First-principles data

We ran r2SCAN meta-GGA on the strontium copper zinc fluoride SrCuZnF6 [C2] and found that its B0 is 57 GPa. When Sc5AsS4 (010) [Immm] is calculated with r²SCAN+rVV10, the surface energy γ is 0.83 J/m2. When Sc4AuGa3 [P4/mmm] is calculated with DFT (PBEsol), the atomic volume is 18.5 A^3/atom. We ran HSE06 hybrid DFT on the titanium antimonide Ti3Sb [Pm-3n] and found that its DOS near EF (about ±0.2 eV) is 1.303 states/eV per atom. We ran r²SCAN+rVV10 on Hg2ReO5(OH) [Cm] and found that its calculated band gap is 2.71 eV. We ran dielectric-dependent PBE0 on the Ga0.8B0.2O0.91N0.39/GaN insulator-semiconductor interface (remark: a learned potential made the glass) and found that its calculated electronic band gap of the insulating layer is 3.967 eV. We ran r2SCAN meta-GGA on Ga4SiO8 [C2/m] (+4.5% biaxial strain in the (001) plane) and found that its lattice parameter along the a axis is 12.85 Å, its unit-cell edge length b is 3.075 Å, its c lattice constant is 9.246 Å, its theoretical density is 5.010 g/cm³, its mean nearest-neighbour distance is 1.837 Å and its shortest Si nearest-neighbour distance is 1.711 Å. When LaMg4Pd2 [Cmmm] is calculated with r2SCAN meta-GGA, the nearest-neighbour Mg–Pd distance is 2.68 Å and the nearest-neighbour La–Pd distance is 3.31 Å. When the lutetium bismuth oxide LuBiO4 [P21/c] is calculated with r²SCAN with spin–orbit coupling (remark: The undoped crystal's own electrons and holes change the coefficient by 10 μV/K or more up to 10¹⁹ per cm³ at 900 K, and the second set's often at heavier doping and lower temperature too. Those values, of which some even have their sign reversed, hang on the gap, and on giving electrons and holes the same relaxation time. r2SCAN usually makes a gap too narrow. HSE06 gives these bands a gap of 2.15 eV; The holes are so heavy that they may hop rather than move in bands, which the calculation assumes), the intrinsic electron or hole concentration at 900 K is 2.5e+17 cm⁻³. We ran r2SCAN meta-GGA on LiEuP4O12 [C2/c] and found that its B0 is 57 GPa. When the vanadium ruthenium silicide VRu3Si2 [P4/mmm] is calculated with r2SCAN meta-GGA, the plasma energy ħω_p is 4.28 eV, the RMS Fermi velocity is 4.91 ×10⁵ m/s, the bulk resistivity × electron mean free path is 15.9 ×10⁻¹⁶ Ω m², the ωp,min is 2.27 eV, the largest principal value of ωp is 4.99 eV and the ρλ product along the best axis is 11.7 ×10⁻¹⁶ Ω m². We ran r2SCAN meta-GGA on PdAu4 [C2/m] and found that its electronic DOS at the Fermi energy is 0.27 per eV per atom. When O vacancy in Ba2HfTiO6 [P4mm] (site 1b at 0.5 0.5 0.96, in the growth that favours it most) is calculated with r²SCAN with HSE06 band edges (remark: further charges may be stable), the E_form at the VBM (q = +2) is -6.64 eV and the E_form at the VBM (q = +1) is -3.27 eV. We ran r²SCAN+U on CoMnTeO6 [P42nm] and found that its size of the Mn NMR quadrupolar coupling CQ is 6.07 MHz, its position of the highest-frequency peak in the manganese NQR spectrum is 1.80 MHz, its zz component of the Te electric-field-gradient tensor in its principal axis system is -1.54 ×10²¹ V/m² and its electric field gradient asymmetry η at the tellurium nucleus is 0.67. We ran r2SCAN meta-GGA on the barium platinum rhodium nitride Ba2PtRhN2 [Pmmm] and found that its interband contribution to ε2 at 3 eV is 5.6 and its interband contribution to ε2 at 5 eV is 4.3. We ran HSE06 hybrid DFT on AgCuZnSnSe4 [I-4] and found that its calculated lowest direct bandgap is 0.79 eV, its calculated energy gap including spin-orbit interaction is 0.71 eV and its calculated lowest direct bandgap including spin-orbit interaction is 0.71 eV. When AgCuZnSnSe4 (alloy, I-4) is measured, the band gap is 1.12 eV (film). When intermetallic YThAl6 [P-6m2] is calculated with r2SCAN meta-GGA, the plasma energy ħω_p is 2.90 eV, the RMS Fermi velocity is 6.21 ×10⁵ m/s, the bulk resistivity × electron mean free path is 38.3 ×10⁻¹⁶ Ω m², the ωp,min is 2.11 eV, the largest principal value of ωp is 4.04 eV and the ρλ product along the best axis is 22.3 ×10⁻¹⁶ Ω m². We ran r2SCAN meta-GGA on intermetallic Sc2Ti3Zn2 [R3m] and found that its E_f is -0.15 eV/atom. We ran r2SCAN meta-GGA on intermetallic Ni5Zn4 [I4/mmm] and found that its energy width ΔE of the hyperbolic window is 0.00 eV and its average interband ε₂ between 800 and 2500 nm is 62. We ran DFT (PBEsol) on the magnesium tin arsenide MgSn2As2 [Cmc21] (+2% uniaxial strain along [100]) and found that its atomic volume is 24.0 A^3/atom. When the gold rhodium sulfide AuRhS2 [R-3m] is calculated with HISS, the elastic stiffness coefficient c13 is 92.12 GPa, the elastic stiffness coefficient c33 is 349.9 GPa, the elastic stiffness coefficient c44 is 23.08 GPa, the Poisson's ratio (Voigt–Reuss–Hill average) is 0.346, the speed of sound (longitudinal, polycrystalline) is 4.708 km/s and the transverse sound velocity vt of the polycrystalline aggregate is 2.284 km/s. When V3WCr [C2/m] is calculated with HISS, the calculated band gap is 0.00 eV. We ran r2SCAN meta-GGA on tetragonal Sr3Ru2O7 and found that its E_f is -2.23 eV/atom. When BiGeSe4 [P21212] is calculated with r²SCAN+rVV10, the E_f is -0.30 eV/atom. When Ca3Sn2O7 [Cmc21] (at 300 K) is calculated with r2SCAN meta-GGA, the median phonon mean free path for heat conduction is 42 nm, the median velocity of the phonons responsible for heat conduction is 3.3 km/s and the median phonon scattering time for heat-carrying modes is 11 ps. When rhombohedral GaGeTe (0001) with a cubic CaS (100) overlayer is calculated with r²SCAN+rVV10 with HSE06 band edges, the valence band offset ΔEv (positive if lower in GaGeTe) is -1.02 eV and the conduction band offset ΔEc (positive if lower in GaGeTe) is 1.57 eV. When intermetallic LaGa2Al3 [C2/m] is calculated with r2SCAN meta-GGA, the ħω_p (intraband, unscreened) is 4.69 eV, the lowest of the three principal unscreened plasma energies is 2.62 eV, the lowest bulk plasmon energy is 13.77 eV, the quasi-static Q_LSPR (−ε1/ε2) at 633 nm is 0.34, the fraction of incident sunlight absorbed by an opaque specimen is 31 % and the luminous transmittance of a 10 nm thick film is 15 %. When LaZr2Ir2 [I4/mmm] is calculated with TM, the atomic volume is 22.5 A^3/atom. When intermetallic CaLaZn10 [P6/mmm] is calculated with r2SCAN meta-GGA, the total magnetic moment per atom is 0.00 μB/atom. We ran HSE06+D3 on CO2 [Pnma] and found that its calculated minimum vertical band gap is 8.440 eV and its hole effective mass mh* harmonically averaged over directions is 3.984 mₑ. We ran r²SCAN+rVV10 shifted to the HSE06 gap on KLiPtCl6 [P312] and found that its no(589 nm) is 1.96 and its RI at 589 nm (along c) is 1.91. We ran r²SCAN+rVV10 on intermetallic Sc2Mg3Ru [P4/mmm] and found that its theoretical density is 3.51 g/cm³, its formation energy with respect to competing phases is -2 meV atom⁻¹, its atomization energy per atom is 3.71 eV/atom and its DOS(EF) is 0.41 per eV per atom.